Task: estimate the r²SCAN result for CaCu5-type SrCu5 [P6/mmm].
Answer: energy above hull (E_hull) 0.0 meV atom⁻¹, atomisation energy per atom 3.59 eV/atom, density of states at the Fermi level 0.47 per eV per atom, bare electronic specific heat coefficient γ 6.60 mJ/(mol K²) and ρ 7.16 g/cc

Task: estimate the r²SCAN result for monoclinic ZrPa₂Na₃Se₆ [C2/m].
Answer: energy above hull (E_hull) 52 meV atom⁻¹, atomisation energy per atom 4.60 eV/atom, density of states at the Fermi level 0.37 per eV per atom, bare electronic specific heat coefficient γ 10.6 mJ/(mol K²), ρ 6.07 g/cc and ΔEf with SOC -1.524 eV/atom

Task: estimate the r²SCAN+rVV10 result for rhombohedral InSe.
Answer: constant-volume heat capacity at 50 K 21.2 J/(mol K), constant-volume heat capacity at 100 K 36.4 J/(mol K), constant-volume heat capacity at 200 K 45.6 J/(mol K), constant-volume heat capacity at 298 K 47.8 J/(mol K), constant-volume heat capacity at 600 K 49.4 J/(mol K) and constant-volume heat capacity at 1000 K 49.8 J/(mol K)
Measurements on it find a heat capacity of 49.42 J/(mol K) (298.15 K, adiabatic calorimetry).

Q: What does r²SCAN+DMFT at 600 K with a fixed double counting give for tetragonal AlBe₈Mn₁₈Si₂₇ [P4mm] (double counting: fixed, bands: r2scan, kelvin: 600)?
A: The magnetic-ion contribution to the states at the poorer edge of the DMFT gap (0 if there is no gap or a wide band sets it) is 0.00 % and the electronic heat capacity coefficient by DMFT is 38 mJ/(mol K²).

Task: estimate the r²SCAN+U result for orthorhombic Sn₂CoO₅ [Cmcm].
Answer: vibrational entropy S_vib at T = 50 K 8.8 J/(mol K), vibrational entropy S_vib at T = 100 K 36.8 J/(mol K), vibrational entropy S_vib at T = 200 K 100.8 J/(mol K), vibrational entropy S_vib at T = 298 K 156.0 J/(mol K), vibrational entropy S_vib at T = 600 K 275.2 J/(mol K) and vibrational entropy S_vib at T = 1000 K 372.0 J/(mol K)

Q: What does r²SCAN give for YInN2 [I41/amd]?
A: The S_298.15 is 92.64 J/(mol K).

Q: What does r²SCAN give for tetragonal NiMgCa₂Ba [P4/mmm]?
A: The energy above hull (E_hull) is 84 meV atom⁻¹, the atomisation energy per atom is 2.52 eV/atom, the density of states at the Fermi level is 0.53 per eV per atom, the bare electronic specific heat coefficient γ is 6.20 mJ/(mol K²) and the ρ is 3.06 g/cc.

Q: What does PBEsol+DMFT give for tetragonal Cr₂Ta₃ [I4/mmm] (+1.2% biaxial strain in the (001) plane)?
A: The Sommerfeld coefficient γ is 16.065 mJ/(mol K²).

Task: estimate the r²SCAN+rVV10 result for 29.9In₂O₃-45.5ZnO-24.7SnO₂ glass (mol%) (remark: a learned potential made the glass).
Answer: S_vib at room temperature 2.68 k_B per atom and ZPE 60.8 meV atom⁻¹

Task: estimate the PBEsol+DMFT result for tetragonal Ni₉Pt₂Ge [I4/mmm] (I4/mmm order with 56% unlike pairs).
Answer: Sommerfeld coefficient γ 101.82 mJ/(mol K²)

Q: What does r²SCAN give for rhombohedral Ga₃PbCs₂F₁₂ [R3̄m]?
A: The energy above hull (E_hull) is 100 meV atom⁻¹, the atomisation energy per atom is 4.08 eV/atom, the density of states at the Fermi level is 0.20 per eV per atom, the bare electronic specific heat coefficient γ is 8.6 mJ/(mol K²), the ρ is 5.09 g/cc and the ΔEf with SOC is -2.780 eV/atom.

Task: estimate the r²SCAN+U result for monoclinic CrAlInF₆ [C2].
Answer: vibrational entropy S_vib at T = 50 K 38.7 J/(mol K), vibrational entropy S_vib at T = 100 K 89.1 J/(mol K), vibrational entropy S_vib at T = 200 K 176.4 J/(mol K), vibrational entropy S_vib at T = 298 K 245.7 J/(mol K), vibrational entropy S_vib at T = 600 K 387.0 J/(mol K) and vibrational entropy S_vib at T = 1000 K 497.7 J/(mol K)

Q: What does r²SCAN, harmonic, at constant volume give for Cu2HgSiTe2Se2 [Fmm2] (element: Hg)?
A: The CV(298 K) from r2SCAN harmonic phonons is 188.8 J/(mol K).

Task: estimate the r²SCAN result for monoclinic TaGaO₄ [C2/m].
Answer: vibrational entropy S_vib at T = 50 K 6.0 J/(mol K), vibrational entropy S_vib at T = 100 K 25.2 J/(mol K), vibrational entropy S_vib at T = 200 K 71.4 J/(mol K), vibrational entropy S_vib at T = 298 K 111.0 J/(mol K), vibrational entropy S_vib at T = 600 K 199.2 J/(mol K) and vibrational entropy S_vib at T = 1000 K 271.2 J/(mol K)

Q: What does PBEsol+DMFT give for oP10-FeB₄?
A: The Sommerfeld coefficient γ is 5.020 mJ/(mol K²).
Measurements on it find a Sommerfeld coefficient of 10.2 mJ/(mol K²) (from the specific heat).

Q: What does r²SCAN give for tetragonal AgNi₃Zr₈ [P4/mmm]?
A: The energy above hull (E_hull) is 47 meV atom⁻¹, the atomisation energy per atom is 5.40 eV/atom, the density of states at the Fermi level is 0.61 per eV per atom, the bare electronic specific heat coefficient γ is 17.3 mJ/(mol K²) and the ρ is 7.31 g/cc.